Calculated properties

PET-MAD-S 1.6 (machine-learned potential) gives Mg3SnPb2As3Sb3 (Cm) (on the lattice of Cd3SnPb2As3Sb3) a bulk modulus of 35 GPa.

DFT-HSE06 predicts that rhombohedral Ba3In4O9 (R32) has an electronic permittivity of 4.06, a refractive index of 2.01, a birefringence of 0.042, a reflectance below the gap of 0.113 and an electronic polarisability of 29.7 Å³ per formula unit.

r²SCAN+U predicts that monoclinic Cu2MoO5 (C2/m) has a bulk modulus of 64 GPa.

r²SCAN + SOC predicts that monoclinic Ba2CaSnS4 (P2/m) has a undoped Seebeck coefficient (best conducting, 900 K) of -301 μV/K, a undoped Seebeck coefficient (second, 900 K) of -513 μV/K and a undoped Seebeck coefficient (third, 900 K) of -427 μV/K.

DFT-r2SCAN predicts that tetragonal SrCo2GeAs (I4mm) has a quadrupole coupling size (Co) of 29.1 MHz, a highest NQR line (Co) of 6.12 MHz, a field gradient Vzz (Ge) of 11.2 ×10²¹ V/m², a field gradient's asymmetry (Ge) of 0.13, a quadrupole coupling size (Ge) of 53.0 MHz and a highest NQR line (Ge) of 8.83 MHz.

r²SCAN+rVV10 predicts that P-3m1 La2O3(0001) on monolayer MoTe2 (remark: this method missed its lab check) has an electronic permittivity of the film along the normal of 4.42.

r²SCAN+U predicts that Rb2NaMnF6 (I4/mmm) has a volume of 15.0 Å³ per atom. In the lab, Rb2NaMnF6 (I4/mmm) shows a volume of 15.15 Å³/atom (diffraction).

DFT-r2SCAN predicts that ZnBe3WN4 (R3m) has a volume of 8.4 Å³ per atom.